{"formula": "CrC (NaCl type, Fm-3m, 8 atoms per cell)", "source": "experimental", "conventional cell volume [Å³]": 65.45}
{"formula": "Er2Al3Si2 (C2/m, Z = 2, diffraction)", "source": "experimental", "conventional cell volume [Å³]": 258.4}
{"formula": "HgS (β, zincblende, F-43m, 8 atoms per cell, 298 K)", "source": "experimental", "conventional cell volume [Å³]": 199.2}
{"formula": "ZnH6C2N4O4 (Pc, Z = 2, diffraction)", "source": "experimental", "conventional cell volume [Å³]": 296.1}
{"formula": "MnGaIr2 (Fm-3m, Z = 4)", "source": "experimental", "conventional cell volume [Å³]": 221.7}
{"formula": "NaMnAs (P4/nmm, Z = 2, high-resolution X-ray diffraction)", "source": "experimental", "conventional cell volume [Å³]": 125.9}
{"formula": "KInTe2O6 (Pnma, Z = 4, 298 K, diffraction)", "source": "experimental", "conventional cell volume [Å³]": 640.4}
{"formula": "Li2MnO2 (P-3m1, Z = 1, diffraction)", "source": "experimental", "conventional cell volume [Å³]": 46.88}
{"formula": "KAuF6 (R-3m, hexagonal axes, Z = 3, single crystal, single-crystal X-ray diffraction)", "source": "experimental", "conventional cell volume [Å³]": 356}